Computed values

NaYPt [F-43m] by DFT-PBE → formation energy per atom -0.53 eV/atom
CrVO4 [C2] by r2SCAN+U → magnetic moment 0.00 μB/atom
L12 PbPd₃ by PET-OMAD-S (machine-learned potential) (remark: without LO-TO splitting) → highest-frequency Γ mode without LO–TO splitting 179 cm⁻¹
HF in the presence of O=C(O)C(F)(F)C(F)(F)F at 15000 Pa and 120 °C by PySCF (B3LYP, small basis) (remark: the pressure is the additive's, beside 1,000 Pa of HF) → helper TS energy on nitride -0.46 eV, helper-mediated fraction of the overall rate on nitride 1, log10 of the nitride etch rate in nm/min 0.01, common logarithm of the selectivity for the nitride 6.75
WNbAlC [P-6m2] by SevenNet-l3i5 (machine-learned potential) → incompressibility 171 GPa
NaN3 [R-3m], started as R3m by HSEsol → computed E_g 5.27 eV
ZnO [F-43m], +2% biaxial strain in the (001) plane by WC → direction-averaged hole mass m_h (harmonic mean) 0.297 m_0, strain-induced change in total energy 2.722 meV per atom, average in-plane stress (tensile positive) 1.833 GPa; vs experiment: unstrained ZnO (P63mc): hole mass = 0.59 m_e (overall value)
tetragonal zirconia by DFT-PBE → elastic shear modulus 47 GPa, modulus of elasticity 129 GPa; vs experiment: Young's modulus = 200 GPa (tetragonal, ceramic); ZrO2 (monoclinic, P21/c): shear modulus = 96.5 GPa
TiBr₂ (titanium dibromide) [Fm3̄m] by DFT-r2SCAN → highest spin magnetic moment among all atomic sites 1.484 Bohr magnetons
Si5Ge3 [P1] by PET-OMAD-S (machine-learned potential) → average volume per atom 18.9 A^3/atom
3R-tungsten disulfide [R3m], freestanding sheet, 4 layers thick by SevenNet-0+D3(BJ) (machine-learned potential) → cleavage energy 0.53 J/m2
fcc gold by DFT-r2SCAN → average volume per atom 17.8 A^3/atom; vs experiment: volume = 16.88 Å³/atom (293 K, diffraction)
AgLiBr₂ [R3̄m], temperature: 300 by self-consistent phonons (a learned potential corrected by r2SCAN, on DFT's structure as the potential relaxed it when warm) → temperature above which the structure is dynamically stable by SCPH with a machine-learning potential corrected to r2SCAN 0.0 K
SnPtTh [Pnma] by DFT-r2SCAN → average volume per atom 23.4 A^3/atom
B₃N₂P [I4̄m2] by DFT-PBE → incompressibility 263 GPa
Mn₃Cu₃O₈ [R3̄m] by DFT-r2SCAN → formation energy per atom -1.51 eV/atom